r2SCAN meta-GGA gives orthorhombic SrZnGa2Sn intermetallic (Imm2) a calculated band-gap energy (incl. SOC) of 0.00 eV. r2SCAN meta-GGA predicts that orthorhombic vanadium iron boride (VFeB3) (Cmcm) has a 44 component of the elastic stiffness tensor in Voigt notation of 244 GPa, a 55 component of the elastic stiffness tensor in Voigt notation of 239 GPa and a 66 component of the elastic stiffness tensor in Voigt notation of 218 GPa. HSE06 hybrid DFT predicts that CaFe2O4-type calcium gallate has a calculated direct band gap of 5.18 eV. r²SCAN+rVV10 predicts that rhombohedral potassium yttrium neptunium selenide (K4YNp3Se8) (R-3m) has an absolute value of the spin moment μS at the Np site (SOC included) of 3.61 Bohr magnetons and a total spin magnetization with SOC of 11.64 μB per formula unit. r²SCAN+rVV10 and r²SCAN predicts that monoclinic NiGeSe3 (C2/m) has an effective longitudinal optical phonon frequency of 28 meV. DFT (PBEsol) predicts that rhombohedral Ga7P2N2Sb3 (R3m) has a lowest zone-center optical phonon frequency (negative if imaginary) of 27.53 cm⁻¹. r²SCAN+SOC gives trigonal barium strontium palladium arsenide (BaSrPd2As2) (P-3m1) a mean atomic volume of 24.9 Å3/atom. HSE06 hybrid DFT gives monoclinic Na2Ni3 intermetallic (C2/m) a net spin moment of 0.37 Bohr magnetons per atom. r2SCAN meta-GGA gives tetragonal V2MnRu5 intermetallic (I4/mmm) an average Bader volume of V of 9.4 Å^3, an average Bader volume of Mn of 10.8 Å^3 and an average Bader volume of Ru of 15.6 Å^3. r2SCAN meta-GGA predicts that LaZr2Zn (P4mm) has a La 5d contribution to N(EF) in states per eV per La atom of 1.36, a La 4f contribution to N(EF) in states per eV per La atom of 0.21, a Zr 4d contribution to N(EF) in states per eV per Zr atom of 1.07 and a Zn 3d contribution to N(EF) in states per eV per Zn atom of 0.017. r2SCAN meta-GGA gives trigonal AcHgIO6 (P312) a non-SOC r2SCAN band gap of 2.06 eV. r2SCAN meta-GGA gives BiMgF5 (C2/c) an average Bader volume of Bi of 17.0 Å^3, an average Bader volume of Mg of 4.5 Å^3 and an average Bader volume of F of 16.5 Å^3. r2SCAN meta-GGA predicts that hexagonal Ni3InSn2 intermetallic (P6/mmm) has a NN Ni–Sn separation of 2.61 Å and a NN Ni–In separation of 2.64 Å. r2SCAN meta-GGA predicts that monoclinic BaPd(SO4)2 (C2/m) has an electron density-of-states effective mass of 12 mₑ, an effective density of states for electrons at T = 300 K of 1e+21 cm^-3, a ΔE to next CB of 4.61 eV, a hole effective mass of 5.5 mₑ, a density of states effective mass of holes of 13 mₑ and a NV (300 K) of 1.1e+21 cm^-3. r²SCAN+rVV10 predicts that triclinic MnCu4C2S2 (P-1) has a ρ of 5.14 g/cm³, an energy relative to competing phases of 82 meV/atom, a cohesive energy of 4.86 eV per atom and a D(EF) of 0.11 per eV per atom. r2SCAN meta-GGA predicts that ScMg (P4/nmm) has an intraband plasma frequency of 3.84 eV, a root-mean-square Fermi velocity of 4.83 ×10⁵ m/s, a resistivity–mean free path product (ρλ) of 17.9 ×10⁻¹⁶ Ω m², a minimum plasma frequency of 2.35 eV, a maximum Drude plasma frequency of 4.39 eV and a ρλ along the most favorable axis of 14.1 ×10⁻¹⁶ Ω m². HSE06 hybrid DFT predicts that tetragonal iridium nickel germanide (IrNiGe4) (P4/mmm) has a lowest zone-center optical phonon frequency (negative if imaginary) of 101.0 cm⁻¹. r²SCAN+U and HSE06 gives CoGeO3 (C2/c) a highest polar longitudinal optical phonon frequency of 861 cm⁻¹. HSE06 hybrid DFT gives B1 tantalum carbide (+1.5% axial strain in the [111] direction) a calculated energy band gap of 0.00 eV. r2SCAN meta-GGA gives the neutral C interstitial (C_i) in orthorhombic Fe2CoNi3 intermetallic (Cmmm) (cell size N_atoms = 36) a D(E) averaged from about 0.4 eV below to about 0.4 eV above EF of 0.567 states/eV per atom, a spin polarization near EF of -51.25 %, a cell spin magnetic moment of 56.78 Bohr magnetons and a maximum site-projected spin moment of 3.065 Bohr magnetons. r²SCAN+rVV10 gives tetragonal lanthanum ruthenium telluride (La5RuTe4) (I4/m) a ħω_p (intraband, unscreened) of 1.51 eV, a minimum unscreened plasma energy over polarizations of 0.89 eV, a solar absorptance of an opaque sample of 67 %, a fraction of daylight transmitted by a 10-nm-thick film of 50 % and an average interband ε₂ between 800 and 2500 nm of 8.4. r²SCAN+rVV10 predicts that a (1-10) slab of triclinic C26H20N4O18Tb2 (P-1) (top layer H (out of C2H2O), then H, O (out of CO), H (out of CH), H (out of HO), O (out of HO), C (out of CH), C (out of CO), O, C2HO (out of C2H2O) and C, from the bulk band edges) (remark: 4f levels left out) has a surface electron affinity of 3.39 eV. rVV10 predicts that orthorhombic silicon monosulfide (Cmc2_1) has a longest S–X distance (X = first-shell neighbor) of 2.180 Å. r²SCAN+rVV10 with HSE06 band edges gives a Fm-3m Li3Sb(110)/F-43m ScPdSb(110) junction a valence-band edge of Li3Sb above that of ScPdSb of -0.45 eV and a conduction-band edge of Li3Sb above that of ScPdSb of 0.18 eV. r²SCAN+U predicts that a (201) slab of monoclinic manganese titanium technetium oxide (Mn3TiTc2O9) (Cc) (remark: may be polar) has a specific surface energy of 1.43 J/m2. r²SCAN+rVV10 predicts that Fm-3m Al(110) on P-4m2 InGaP2(112) [zincblende (110)] (remark: this method failed a lab check: work of separation) has a work of separation per unit area of 1.22 J/m2. HSE06 hybrid DFT predicts that orthorhombic calcium manganese sulfide (Ca2MnS3) (Pnma) has a calculated direct band gap of 2.99 eV. r²SCAN+rVV10 gives Sc3Si5 (P-62m) a modulus of rigidity of 81 GPa and a Young's modulus (Y) of 193 GPa. In the lab, HfGe2 (Cmcm) shows a volume of 18.03 Å³/atom (diffraction). r2SCAN meta-GGA gives hexagonal hafnium digermanide (P6_222) a mean atomic volume of 17.6 Å3/atom. r²SCAN+rVV10 gives F-43m TiPtSn(110) covered by Fm-3m SrO(100) a work of separation per unit area of 1.14 J/m2, a shortest distance across the interface of 1.83 Å and an interface dipole of -3.23 eV. r2SCAN meta-GGA gives tetragonal barium palladium gold germanide (BaPdAuGe2) (P4/nmm) a ΔHf of -0.59 eV per atom. r2SCAN meta-GGA gives orthorhombic Ca5ScIn6 intermetallic (Immm) an ε2^inter(3 eV) of 9.2 and an ε2^inter(5 eV) of 5.4.